First-principles data

Task: estimate the HSE06 result for the (1 1 0) face of tetragonal Ta₃Mo₄Cr intermetallic (P4/mmm, tetragonal) (4.5 Å film).
Answer: electronic DOS in a window of about ±0.2 eV centered on the Fermi energy 0.892 states/eV per atom

Q: What does PBEsol+U give for orthorhombic magnesium zinc rhodium oxide MgZnRhO₄ (Imma, orthorhombic)?
A: The position of the strongest infrared absorption band is 522 cm⁻¹, the IIR of the strongest band is 1334 km/mol, the total intensity of the IR-active modes is 4468 km/mol and the largest ωLO among the polar modes is 678 cm⁻¹.

Q: What does r²SCAN+rVV10 give for tetragonal In₃Bi intermetallic (P4/mmm, tetragonal)?
A: The ⟨q_Bader⟩(In) is 0.10 e and the ⟨q_Bader⟩(Bi) is -0.30 e.

Task: estimate the r2SCAN result for monoclinic Ba₂PtSn intermetallic (P2₁/m, monoclinic).
Answer: DOS(EF) 0.095 per eV per atom

Q: What does PBEsol give for hexagonal As1 Ca1 In1 O1 (P6₃mc, hexagonal)?
A: The elastic stiffness coefficient c13 is 36.55 GPa, the elastic stiffness coefficient c33 is 82.01 GPa, the elastic stiffness coefficient c44 is 27.07 GPa, the Poisson's ratio (Voigt–Reuss–Hill average) is 0.284, the longitudinal wave velocity of the polycrystalline aggregate is 4.523 km/s and the S-wave velocity of the polycrystalline material is 2.484 km/s.

Task: estimate the r2SCAN result for cubic ZrVZn₄ intermetallic (F-43m, cubic).
Answer: bulk modulus 116 GPa

Task: estimate the r²SCAN+U result for perovskite YTiO₃.
Answer: maximum local magnetic moment 0.68 Bohr magnetons, magnetization 0.20 T and energy gain of the FM state over the most stable alternative spin configuration 5 meV per magnetic atom
Experiment gives YTiO3 (Pnma) an ordered moment of 0.77 μB (powder, for Ti, low temperature, neutron diffraction) and a saturation moment per atom of 0.16 μB (orthorhombic GdFeO3-type perovskite, single crystal, magnetometry).

Task: estimate the r2SCAN result for the 121Sb Mössbauer resonance in rhombohedral Ca1 Ga2 O7 Sb2 (R32, rhombohedral).
Answer: isomeric shift of Sb referred to InSb -2.27 mm/s, antimony nuclear quadrupole coupling e²Qq 15.05 mm/s, EFG Vzz (Sb) -34.3 ×10²¹ V/m² and asymmetry parameter η of the Sb EFG tensor 0.00

Q: What does r2SCAN give for tetragonal Pd₂CuIn intermetallic (I4/mmm, tetragonal)?
A: The unscreened plasma frequency is 7.06 eV, the rms band velocity at the Fermi level is 11.0 ×10⁵ m/s, the ρ0 × λ is 11.0 ×10⁻¹⁶ Ω m², the minimum plasma frequency is 6.16 eV, the largest intraband plasma frequency is 8.58 eV and the ρλ product along the best axis is 7.64 ×10⁻¹⁶ Ω m².

Q: What does r2SCAN give for cubic YMgFe₄ intermetallic (F-43m, cubic)?
A: The imaginary part of the dielectric constant due to interband transitions at 3 eV is 12 and the imaginary part of the dielectric constant due to interband transitions at 5 eV is 7.6.

Task: estimate the AM05 result for a neutral Sb interstitial in GeBiSbTe4 (P2) (28-atom cell, from the pure elements) (remark: doubtful: it includes the strain energy of another functional's geometry).
Answer: E_f -0.56 eV

Q: What does r2SCAN give for HfCoB4 (Cmmm)?
A: The magnetic moment per atom is 0.00 μ_B/atom.

Q: What does r2SCAN give for beta-Pt₂Si (10-10) (Pt-terminated, with Si beneath)?
A: The work function Φ is 5.12 eV.
In the lab, Pt2Si (I4/mmm) shows a work function of 5.6 eV (approximate mid-value of reported values).

Task: estimate the r2SCAN result for Sc2Se3 (R-3).
Answer: electron band mass 1.30 m_0

Q: What does r2SCAN give for HgPtTeO6 (P-31c)?
A: The E_hull is 0.0 meV per atom, the cohesive energy per atom is 3.62 eV atom⁻¹, the mass per unit volume is 8.78 g cm⁻³ and the formation energy with SOC is -0.786 eV atom⁻¹.

Task: estimate the PBEsol result for RbAgC2 (P4/mmm).
Answer: computed minimum direct band gap 2.582 eV

Q: What does r2SCAN give for trigonal lanthanum scandium nickel phosphide LaScNiP₂ (01-13) (P-3m1, trigonal) (no spin)?
A: The work function Φ is 3.71 eV.

Task: estimate the r2SCAN result for Ba3SrBe2O6 (P-3m1).
Answer: E_hull 92 meV per atom, cohesive energy per atom 5.53 eV atom⁻¹ and mass per unit volume 4.90 g cm⁻³

Task: estimate the r²SCAN+SOC result for Na2VOF5 (P1).
Answer: r2SCAN band gap with spin-orbit coupling 3.29 eV

Q: What does r2SCAN give for orthorhombic zirconium silicide ZrSi₂ (Cmcm, orthorhombic)?
A: The unscreened plasma frequency is 3.74 eV, the rms band velocity at the Fermi level is 6.58 ×10⁵ m/s, the ρ0 × λ is 24.2 ×10⁻¹⁶ Ω m², the minimum plasma frequency is 2.67 eV, the largest intraband plasma frequency is 4.36 eV and the ρλ product along the best axis is 18.5 ×10⁻¹⁶ Ω m².

Task: estimate the HSE06+SOC result for electron transport in rhombohedral cesium lanthanum sulfide CsLaS₂ (R-3m, rhombohedral).
Answer: absolute Seebeck coefficient S(T = 600 K) at doping level N = 1e+18 cm⁻³ -616 μV K⁻¹, absolute Seebeck coefficient S(T = 600 K) at doping level N = 1e+19 cm⁻³ -418 μV K⁻¹, absolute Seebeck coefficient S(T = 600 K) at doping level N = 1e+20 cm⁻³ -226 μV K⁻¹ and absolute Seebeck coefficient S(T = 600 K) at doping level N = 1e+21 cm⁻³ -77 μV K⁻¹

Task: estimate the r2SCAN result for Y5In2Si2 (Cmce).
Answer: ρ × λ (worst axis) 47.4 ×10⁻¹⁶ Ω m²

Task: estimate the r2SCAN result for orthorhombic Ag1 O5 Se1 Ta1 (Pbcm, orthorhombic).
Answer: EFG Vzz (Se) -34.9 ×10²¹ V/m² and asymmetry parameter η of the Se EFG tensor 0.14

Task: estimate the r2SCAN result for cubic NbMnRu₂ intermetallic (Fm-3m, cubic).
Answer: elastic constant C11 330 GPa, elastic constant C12 172 GPa and elastic constant C44 112 GPa